First-principles data

r²SCAN gives LiAu2Ga in P4/mmm an E_form of -0.33 eV/atom.

the Bethe-Salpeter equation (on r2SCAN's bands) gives cubic double perovskite Ba2CaMoO6 a BSE binding energy of the lowest singlet exciton of 0.976 eV, a splitting between the lowest singlet and the lowest bright exciton of 540 meV, a total oscillator strength f_tot of the first bright exciton of 1.20 per nm³ and an energy of the lowest singlet exciton relative to the lowest triplet of 336.2 meV.

PBEsol predicts that TaWSi in P3m1, #156 has a lowest Γ-point phonon frequency excluding acoustic modes (imaginary reported as negative) of 82.52 1/cm.

HSE06 gives BeSe in P63/mmc a computed bandgap of 1.04 eV. When BeSe (F-43m) is measured, the band gap is 4.0 eV.

r2SCAN+rVV10 predicts that KHf3Te6 in P-31m has a computed bandgap of 0.00 eV.

rSCAN predicts that rock salt rubidium bromide in Fm-3m, #225 (remark: without LO-TO splitting) has a top zone-centre optical mode of 88 1/cm. Measurements on RbBr (Fm-3m) find a highest zone-centre phonon of 88 cm⁻¹ (film, far-infrared transmission).

PBEsol predicts that antifluorite sodium telluride (at 2 GPa) has a directionally averaged hole effective mass (harmonic mean) of 0.607 mₑ, a polycrystalline shear modulus in the Voigt-Reuss-Hill approximation of 11.83 GPa, a polycrystalline Young's modulus (Hill) of 31.15 GPa, an elastic tensor component C11 of 42.24 GPa and an elastic tensor component C12 of 21.47 GPa.

r2SCAN+D4 predicts that scandium oxybromide in Pmmn, #59 has an E_form of -3.08 eV/atom.